compound	cell volume V (experimental) [Å³]
YbCoB5O10 (P21/c, Z = 4, diffraction)	609.5
HfSO (P213, Z = 4, single crystal, X-ray diffraction)	183.5
BaLuFeCuO5 (P4mm, 9 atoms per cell, powder XRD)	113.7
GaBPbO4 (Pnma, 28 atoms per cell, 299 K, diffraction)	340
Li2NiGe3O8 (P4332, Z = 4, diffraction)	551.1
TiNi3 (DO24, P63/mmc, 16 atoms per cell)	188.4
Cu4As2O9 (Pnma, 60 atoms per cell, diffraction)	729.7
K2NaAlF6 (Fm-3m, Z = 4, 295 K, powder X-ray diffraction)	535
U3Tl2I4O20 (P-1, 29 atoms per cell, diffraction)	486.7
Tl2O3 (Ia-3, Z = 16, diffraction)	1170
ZnS (wurtzite, P63mc, Z = 2, 298 K)	78.83
NiFe3N (cubic, Pm-3m, 5 atoms per cell, 293 K)	54.44
MnF2 (P42/mnm, 6 atoms per cell, diffraction)	78.64
C8H16Ag2N8Pt (P-1, 35 atoms per cell, 90 K, diffraction)	376.1
ZnS (zincblende, F-43m, 8 atoms per cell)	158
Ga2U (AlB2 type, P6/mmm, 3 atoms per cell)	62
NaEuS2 (α-NaFeO2 type, R-3m, hexagonal axes, 12 atoms per cell, X-ray diffraction)	281.8
Al2NiO4 (Fd-3m, Z = 8, powder X-ray diffraction at room temperature)	520.7
CdCu2SiS4 (Pmn21, Z = 2, diffraction)	307.8
CdCuSb (C1, F-43m, Z = 4)	245.3
EuPdPb (Pnma, Z = 4, Guinier powder X-ray diffraction)	296.1
Co2TiSn (L2_1 full Heusler, Fm-3m, Z = 4)	223.6
CdH4C3SBrN3 (Pbcn, Z = 8, 296 K, diffraction)	1510
MnIn2O4 (Fd-3m, 56 atoms per cell, powder)	730.7
WOBr4 (I4, 12 atoms per cell)	315.5
H5ClO6 (Pna21, 48 atoms per cell, 150 K, diffraction)	496.1
RbBrF6 (K[AsF6] type, R-3, hexagonal axes, 24 atoms per cell, single crystal, 100 K, single-crystal XRD)	376.2
ErAl2Pt5 (I4/mmm, Z = 2, polycrystal, Guinier powder X-ray diffraction)	246.7
Ca2ZnGe2O7 (melilite type, high-temperature polymorph, P-421m, 24 atoms per cell, average structure of incommensurate phase)	327.8
CrN (fcc, Fm-3m, 8 atoms per cell)	71.47
RbScS2 (R-3m, hexagonal axes, 12 atoms per cell, 293 K, diffraction)	287.8
KMgBi (P4/nmm, Z = 2)	199.7